Computed values

| Compound | Space group | Functional | Result | measured |
|---|---|---|---|---|
| Ba2La4CuPtO10 | Cmmm | DFT (r2SCAN) | shear modulus 53.1 GPa; Young's modulus (Y) 139 GPa; Poisson coefficient 0.31; density ρ 7.43 g/cm³; modulus of hydrostatic compression 124 GPa; A^U 0.35 | - |
| tetragonal MgPt6Ge | P4/mmm | DFT (r2SCAN) | shear modulus 78.0 GPa; Young's modulus (Y) 209 GPa; Poisson coefficient 0.34; density ρ 17.4 g/cm³; modulus of hydrostatic compression 220 GPa; A^U 0.27 | - |
| Heusler Ru2CrSn | - | DFT (r2SCAN) | shear modulus 128 GPa; Young's modulus (Y) 323 GPa; Poisson coefficient 0.26; density ρ 10.4 g/cm³; modulus of hydrostatic compression 220 GPa; A^U 0.14 | - |
| Mg2Sb3(BF4)4F9 | P1 | r²SCAN+rVV10 | shear modulus 12 GPa; Young's modulus (Y) 31 GPa | - |
| cubic Fe3Ni | Fm-3m | DFT (r2SCAN) | shear modulus 92.3 GPa; Young's modulus (Y) 238 GPa; Poisson coefficient 0.29; density ρ 8.10 g/cm³; modulus of hydrostatic compression 187 GPa; A^U 0.63 | - |
| monoclinic Sr2LaYS4 | P2/m | r²SCAN+rVV10 | shear modulus 44.4 GPa; Young's modulus (Y) 111 GPa; Poisson coefficient 0.25; density ρ 4.45 g/cm³; modulus of hydrostatic compression 72.6 GPa; A^U 1.2 | - |
| Ca2Cu7Zn3 | P2/m | DFT (r2SCAN) | shear modulus 40.1 GPa; Young's modulus (Y) 105 GPa; Poisson coefficient 0.31; density ρ 6.49 g/cm³; modulus of hydrostatic compression 92.1 GPa; A^U 0.12 | - |
| SnS | P213 | r²SCAN+rVV10 | shear modulus 19 GPa; Young's modulus (Y) 45 GPa | SnS (Pnma): shear modulus = 14.5 GPa (ultrasonic pulse echo), Young's modulus = 39.6 GPa (ultrasonic pulse echo) |
| tetragonal PdZnIn | I4/mmm | DFT (r2SCAN) | shear modulus 26.6 GPa; Young's modulus (Y) 73.3 GPa; Poisson coefficient 0.38; density ρ 9.05 g/cm³; modulus of hydrostatic compression 94.2 GPa; A^U 1.0 | - |
| cubic V3Mo5 | Im-3m | DFT (r2SCAN) | shear modulus 95.0 GPa; Young's modulus (Y) 253 GPa; Poisson coefficient 0.33; density ρ 8.97 g/cm³; modulus of hydrostatic compression 250 GPa; A^U 0.60 | - |
| tetragonal YRuPO | P4/nmm | DFT (r2SCAN) | shear modulus 52.4 GPa; Young's modulus (Y) 138 GPa; Poisson coefficient 0.31; density ρ 6.31 g/cm³; modulus of hydrostatic compression 117 GPa; A^U 2.2 | - |
| Ba2ScGaS5 | Cmc21 | r²SCAN+rVV10 | shear modulus 26.2 GPa; Young's modulus (Y) 66.8 GPa; Poisson coefficient 0.28; density ρ 4.08 g/cm³; modulus of hydrostatic compression 49.0 GPa; A^U 0.82 | - |
| tetragonal Mn2VF6 | P42/mnm | r²SCAN+U | shear modulus 30 GPa; Young's modulus (Y) 82 GPa | - |
| monoclinic Sc4N3F2 | C2/m | DFT (r2SCAN) | shear modulus 80.8 GPa; Young's modulus (Y) 202 GPa; Poisson coefficient 0.25; density ρ 3.81 g/cm³; modulus of hydrostatic compression 133 GPa; A^U 0.75 | - |
| BaGeSb | P-6m2 | r²SCAN+rVV10 | shear modulus 10.6 GPa; Young's modulus (Y) 29.1 GPa; Poisson coefficient 0.38; density ρ 5.63 g/cm³; modulus of hydrostatic compression 38.4 GPa; A^U 5.8 | - |
| Li3ZnGa2AlS7 | P1 | r²SCAN+rVV10 | shear modulus 25 GPa; Young's modulus (Y) 66 GPa | - |
| tetragonal Mg2Pd2Pt4B | I4/mmm | DFT (r2SCAN) | shear modulus 62.1 GPa; Young's modulus (Y) 168 GPa; Poisson coefficient 0.35; density ρ 13.3 g/cm³; modulus of hydrostatic compression 185 GPa; A^U 0.24 | - |
| monoclinic CsCrP2S7 | C2 | DFT (r2SCAN) | shear modulus 9.9 GPa; Young's modulus (Y) 25.0 GPa; Poisson coefficient 0.26; density ρ 2.72 g/cm³; modulus of hydrostatic compression 13.2 GPa; A^U 7.5 | - |
| Mg3Ni2Ga | Fd-3m | DFT (r2SCAN) | shear modulus 57 GPa; Young's modulus (Y) 140 GPa | - |
| IrIn6Sb2 | P-62m | r²SCAN+rVV10 | shear modulus 8.2 GPa; Young's modulus (Y) 23.6 GPa; Poisson coefficient 0.44; density ρ 8.49 g/cm³; modulus of hydrostatic compression 65.6 GPa; A^U 29 | - |
| Sc8C5 | C2/m | DFT (r2SCAN) | shear modulus 48.4 GPa; Young's modulus (Y) 125 GPa; Poisson coefficient 0.29; density ρ 3.29 g/cm³; modulus of hydrostatic compression 100 GPa; A^U 1.6 | - |
| triclinic KNaS2O7 | P-1 | DFT (r2SCAN) | shear modulus 12.8 GPa; Young's modulus (Y) 33.1 GPa; Poisson coefficient 0.30; density ρ 2.59 g/cm³; modulus of hydrostatic compression 26.0 GPa; A^U 1.3 | - |
| MnFe8 | I4/mmm | DFT (r2SCAN) | shear modulus 59 GPa | - |
| ZnHfF6 | Fm-3m | DFT (r2SCAN) | shear modulus 34.2 GPa; Young's modulus (Y) 91.4 GPa; Poisson coefficient 0.33; density ρ 4.59 g/cm³; modulus of hydrostatic compression 92.0 GPa; A^U 2.9 | - |
| rhombohedral ScZrCoNiAs2 | R3m | DFT (r2SCAN) | shear modulus 82 GPa; Young's modulus (Y) 207 GPa | - |
| hexagonal Ti5Al | P-62m | DFT (r2SCAN) | shear modulus 67.6 GPa; Young's modulus (Y) 171 GPa; Poisson coefficient 0.26; density ρ 4.36 g/cm³; modulus of hydrostatic compression 120 GPa; A^U 0.00 | - |
| rhombohedral ordered Hg0.8Zn0.2Se | R3m | DFT (r2SCAN) | shear modulus 15 GPa; Young's modulus (Y) 41 GPa | - |
| rhombohedral Ni2Cu4Zn5Ga2 | R-3m | DFT (r2SCAN) | shear modulus 54 GPa; Young's modulus (Y) 143 GPa | - |
| Cu6Zn3Ga | P21/m | DFT (r2SCAN) | shear modulus 44.5 GPa; Young's modulus (Y) 120 GPa; Poisson coefficient 0.36; density ρ 8.70 g/cm³; modulus of hydrostatic compression 139 GPa; A^U 3.9 | - |
| hexagonal Ta4AuSiC2 | P-6m2 | DFT (r2SCAN) | shear modulus 105 GPa; Young's modulus (Y) 273 GPa; Poisson coefficient 0.31; density ρ 14.2 g/cm³; modulus of hydrostatic compression 234 GPa; A^U 0.13 | - |
| Ni(SCN)2 | C2/m | r²SCAN+rVV10 | shear modulus 16.5 GPa; Young's modulus (Y) 41.9 GPa; Poisson coefficient 0.27; density ρ 2.66 g/cm³; modulus of hydrostatic compression 23.3 GPa; A^U 5.5 | bulk modulus = 15.6 GPa (295 K, neutron powder diffraction to 6.7 kbar) |
| trigonal Na2UBr6 | P-3m1 | r²SCAN+U | shear modulus 7.6 GPa; Young's modulus (Y) 19.5 GPa; Poisson coefficient 0.28; density ρ 4.26 g/cm³; modulus of hydrostatic compression 15.0 GPa; A^U 0.17 | - |